1. corundum-type In2O3 in R-3c: an optimally tuned hybrid with spin-orbit coupling calculated E_gap 3.23 eV; vs experimental value: optical gap = 3.7 eV (corundum (α))
2. GdFeO3 in Pnma: BEEF-vdW calculated E_gap 0.86 eV; vs experimental value: band gap = 2.21 eV (powder, UV-vis absorption)
3. Fe3TcO6 in R32, No. 155: r2SCAN+U calculated E_gap 0.96 eV
4. Ba2CoN2 in I4/mmm, No. 139, (001) slab, t_film = 12.7 Å: DFT (LDA) calculated E_gap 0.00 eV